Simulation summary

When Fe$_2$NiV (P4/mmm) is calculated with r2SCAN, the d ln M/d ln V is 1.26 and the bulk modulus is 172 GPa.

When Nb$_2$S$_6$V (C2/m) is calculated with r2SCAN+rVV10, the d ln M/d ln V is 1.22.

When AlCCo$_2$La$_2$ (Immm) is calculated with r2SCAN, the d ln M/d ln V is 5.09 and the bulk modulus is 84.1 GPa.

When CaInYZn (P4mm) is calculated with r2SCAN, the d ln M/d ln V is -0.05 and the bulk modulus is 48.1 GPa.

We ran r2SCAN on Mo3MnB3 (Cmcm) and found that its d ln M/d ln V is 3.01 and its bulk modulus is 283 GPa.

We ran r2SCAN on Co$_5$IrW$_2$ (Amm2) and found that its d ln M/d ln V is 3.35 and its bulk modulus is 257 GPa.

We ran r2SCAN on CuGeSr$_2$ (P2$_1$/m) and found that its d ln M/d ln V is 4.95 and its bulk modulus is 26.3 GPa.

We ran r2SCAN on PtTiVZn (F-43m) and found that its d ln M/d ln V is 0.21 and its bulk modulus is 173 GPa.

When Al$_3$FeRh$_4$ (P4/mmm) is calculated with r2SCAN, the d ln M/d ln V is 0.42 and the bulk modulus is 215 GPa.

When Cl$_{16}$Ti$_7$ (P2$_1$/c) is calculated with r2SCAN+U, the d ln M/d ln V is 0.10 and the bulk modulus is 14.6 GPa.

When As$_2$Ni$_7$Sn (I4/mmm) is calculated with r2SCAN, the d ln M/d ln V is 4.24 and the bulk modulus is 173 GPa.

When MnPRh (P-62m) is calculated with r2SCAN, the d ln M/d ln V is 0.72 and the bulk modulus is 169 GPa. As measured, it has a bulk modulus of 213.5 GPa (high-pressure X-ray diffraction).

When Ti3SnO (Pm-3m) is calculated with r2SCAN, the d ln M/d ln V is 1.33 and the bulk modulus is 142 GPa.

When Ni3MoO4(TeO3)2 (P212121) is calculated with r2SCAN+U, the d ln M/d ln V is 0.03 and the bulk modulus is 52.1 GPa.

When Sm-type dysprosium is calculated with r2SCAN (remark: 4f moments left out), the d ln M/d ln V is 1.04 and the bulk modulus is 41.0 GPa. Experimentally, Dy (P63/mmc) has a bulk modulus of 40.3 GPa (isothermal, piston-cylinder compression).

When FePt$_3$ (P6$_3$/mmc) is calculated with r2SCAN, the d ln M/d ln V is 0.37 and the bulk modulus is 243 GPa.

When B$_6$La$_5$Mn$_2$ (R-3m) is calculated with r2SCAN, the d ln M/d ln V is 1.49 and the bulk modulus is 51.1 GPa.

When Al$_3$La$_3$MnSi$_2$ (P-62m) is calculated with r2SCAN, the d ln M/d ln V is 0.58 and the bulk modulus is 70.5 GPa.

We ran r2SCAN on Hf2TiRh (P4/mmm) and found that its d ln M/d ln V is 1.02 and its bulk modulus is 142 GPa.

When pentavanadium trisilicide (P6$_3$/mcm) is calculated with r2SCAN, the d ln M/d ln V is 4.58 and the bulk modulus is 178 GPa.

When Ba$_2$O$_2$Sb$_3$Sr$_5$ (I4/mmm) is calculated with r2SCAN+rVV10, the d ln M/d ln V is 11.3 and the bulk modulus is 41.8 GPa.

When Mn$_2$O$_8$TaZr (Cmmm) is calculated with r2SCAN+U, the d ln M/d ln V is 0.60 and the bulk modulus is 197 GPa.

We ran r2SCAN on Y2FeIrSi2 (P-4m2) and found that its d ln M/d ln V is 4.04 and its bulk modulus is 105 GPa.

When Mn$_2$Pd$_9$Sc (P4/mmm) is calculated with r2SCAN, the d ln M/d ln V is 0.21 and the bulk modulus is 160 GPa.

We ran r2SCAN on CuIn$_4$MnS$_8$ (R3m) and found that its d ln M/d ln V is 0.53 and its bulk modulus is 76.0 GPa.

We ran r2SCAN+rVV10 on FeNiTe$_2$ (P-4m2) and found that its d ln M/d ln V is 0.31 and its bulk modulus is 30.0 GPa.

When L12 CrPd$_3$ (Pm-3m) is calculated with r2SCAN, the d ln M/d ln V is 0.55 and the bulk modulus is 169 GPa.

When As$_3$La$_2$MnPd$_4$ (P-4m2) is calculated with r2SCAN, the d ln M/d ln V is 0.24 and the bulk modulus is 109 GPa.

When Se$_3$V (P2$_1$/m) is calculated with r2SCAN+rVV10, the d ln M/d ln V is 0.52 and the bulk modulus is 26.2 GPa.

We ran r2SCAN+rVV10 on NSr$_3$Zn (Pm-3m) and found that its d ln M/d ln V is -0.14 and its bulk modulus is 40.5 GPa.